Within r2SCAN, the (01-12) surface of PrPa2O6 (space group P-3m1) is found to have a WF of 2.78 eV.
Within HSE06, a defect pair of a lithium-for-magnesium substitution and hydrogen at an interstitial site in magnesium oxide (MgO) is found to have a total magnetic moment in charge state 0 of 0 μB and a total magnetic moment in charge state -2 of 0 μB.
Chevrel-phase Mo3Te4 (10-11) on top of orthorhombic CdP2 (010) was studied in r²SCAN+rVV10 (remark: this method failed a lab check: work of separation), where its work of separation (WoS) equals 0.63 J/m^2.
Within r2SCAN, TaV5Ga6 (space group P2/m) is found to have an atomic volume of 14.7 Å³/atom.
Within r2SCAN, Ca3Sn2N2 (space group P2_1/m) is found to have an imaginary part of the interband dielectric function at 3 eV of 7.4 and an imaginary part of the interband dielectric function at 5 eV of 5.9.
Within r2SCAN, a (100)-oriented surface of MgZrZnIn (space group Pmmm) (terminated by MgZr over ZnIn and, on the other side, terminated by ZnIn over MgZr) is found to have a mean specific surface energy of 1.63 J/m^2 and an average isotropic surface stress (positive = tensile) of 0.1 N/m.
GdTeI (space group Pmmn) was studied in r²SCAN+rVV10, where its E above hull equals 6 meV/atom, its atomisation energy per atom equals 4.37 eV per atom, its D_calc equals 5.86 g/cm^3 and its DFT+SOC formation energy equals -1.606 eV per atom.
Ce4ReBr5 (space group C2/m) was studied in HSE06, where its max abs(m) in Ce atomic spheres equals 1.03 μB and its max abs(m) in Re atomic spheres equals 0.13 μB.
Within r2SCAN, Zr4Ta9C11 (space group P-1) is found to have a D_calc of 11.72 g/cm^3, a formation energy with respect to competing phases of 5 meV/atom, an atomisation energy per atom of 8.25 eV per atom and a Fermi-level density of states of 0.25 per eV per atom.
Within r2SCAN, ordered PbZr0.5Ti0.5O3 (space group R3m) is found to have a max. EO coefficient rij of 20.3 pm/V, a largest product of the cubed refractive index and the Pockels coefficient of 303 pm/V and a max. EO figure of merit n³r/εr (εr parallel to the field) of 7.45 pm/V.
Within PBEsol, a neutral Ti vacancy in Ti2RuAl3 (space group P63/mmc) (36-atom cell, from the pure elements) is found to have a defect formation energy of 2.77 eV.
Within HSE06, Ag3Sn (space group Fm-3m) is found to have a density of electronic states g(E) within roughly 0.2 eV on either side of the Fermi level of 0.183 states/eV per atom and an average vF of 14.75 10⁵ m/s.
ordered LaMo0.5W0.5N3 (space group Pm) was studied in SevenNet-l3i5 (machine-learned potential) (remark: doubtful), where its Debye characteristic temperature from elastic data equals 334.9 K.
AlTi2O4 (space group I-4) was studied in r²SCAN+U (remark: elastically unstable), where its elastic stiffness constant C16 equals -3.8 GPa.
Sc6AlN7 (space group Immm) (+1.6% biaxial strain in the (001) plane) was studied in HSE12s, where its calculated lowest direct bandgap equals 1.667 eV, its strain energy per atom equals 9.061 meV/atom and its mean in-plane normal stress in the tension-positive convention equals 8.170 GPa.
WPd2Cu (space group Fmmm) was studied in OFR2 (remark: doubtful: it includes the strain energy of another functional's geometry), where its formation enthalpy equals 0.09 eV per atom.
cadmium aluminate (CdAl2O4) (space group P-42m) (in the CdGa2O4 lattice) was studied in HSE06, where its bulk modulus B equals 87 GPa.
Within vdW-DF3-opt2, CuAl2O4 (space group Fd-3m) is found to have a length of lattice vector a of 8.113 Å. When CuAl2O4 (Fd-3m) is measured, a = 8.09 Å (H1_1 (spinel type), diffraction).
Within PBEsol+DMFT, CaWMnP2 (space group I-4m2) (+1% uniaxial strain along [100]) is found to have a long-time d-shell moment in the paramagnet (maximum over sites) of 2.216 μB and an instantaneous d-shell moment (maximum over sites) of 2.707 μB.
A defect pair of a nitrogen-for-carbon substitution and a titanium-for-silicon substitution in 4H-silicon carbide was studied in HSE06, where its E_bind (energy cost of separating the pair) for Fermi energy at the valence band edge equals 0.53 eV, its E_bind (energy cost of separating the pair) for Fermi energy at mid-gap equals 0.53 eV, its E_bind (energy cost of separating the pair) for Fermi energy at the conduction band edge equals 1.34 eV and its E_bind (energy cost of separating the pair) for neutral pair from neutral constituents equals 1.47 eV.
Within r²SCAN+rVV10, Fm-3m Al(111) on R-3 MgPSe3(0001) (remark: this method failed a lab check: work of separation) is found to have a work of separation (WoS) of 0.419 J/m^2.
MgSc4N4 (space group I4/mmm) was studied in r2SCAN, where its formation enthalpy equals -1.86 eV per atom.
Within r2SCAN, HfTiO4 (space group I41md) (+3.6% uniaxial strain along [001], other dimensions held) is found to have a lowest zone-centre optic mode frequency (negative when imaginary) of -137.6 cm-1.
Cu3(SeO3)2Cl2 (space group P-1) was studied in r²SCAN+U, where its formation enthalpy equals -0.85 eV per atom.
Within vdW-DF-cx, Ca3Ga3TaSi2O14 (space group P321) is found to have a C33 of 219 GPa, a C44 of 30.8 GPa and a C66 of 38.1 GPa. In experiments on it, the C33 is 227.3 GPa (296 K, at constant electric field), the C44 is 41.5 GPa (impedance and pulse-echo) and the C66 is 38.3 GPa (4.2 K, ultrasonic pulse-echo).
Ag5Te4 (space group I4/m) was studied in r2SCAN, where its Ag 4d partial density of states at the Fermi level per eV per Ag atom equals 0.12, its Te 5s partial density of states at the Fermi level per eV per Te atom equals 0.009 and its Te 5p partial density of states at the Fermi level per eV per Te atom equals 0.82.
Co5NiGa6 (space group Cmmm) was studied in r2SCAN, where its plasma frequency equals 4.54 eV, its rms Fermi velocity ⟨v_F²⟩^(1/2) equals 6.20 ×10⁵ m/s, its product of resistivity and mean free path equals 15.5 ×10⁻¹⁶ Ω m², its ħω_p,min equals 2.99 eV, its ωp,max equals 5.35 eV and its best-axis ρλ equals 10.8 ×10⁻¹⁶ Ω m².
Ca2LaTaO6 (space group C2/m) (+2.25% shear strain between [100] and [010]) was studied in r²SCAN+D3(BJ)+SOC, where its strain energy per atom equals 0.376 meV/atom and its shear stress equals 0.379 GPa.
BaSn2 (space group Fd-3m) was studied in PBEsol, where its atomic volume equals 30.7 Å³/atom. When BaSn2 (P-3m1) is measured, the volume is 34.65 Å³/atom (293 K, diffraction).
Within r2SCAN, LaMo2Si2C (space group P4/mmm) is found to have a length of lattice vector a of 4.236 Å, a lattice parameter c of 5.480 Å, a D_calc of 6.739 g/cm^3, a mean nearest-neighbour (NN) spacing of 2.338 Å, a smallest first-neighbour distance of lanthanum of 2.740 Å and a first-shell La bond distance (max.) of 2.740 Å.
Within r2SCAN, PdCu4 (space group P4_2/m) is found to have a formation enthalpy of -0.07 eV per atom.
Fe7Ni (space group I4/mmm) was studied in EAM (force field), where its atomic volume equals 11.7 Å³/atom.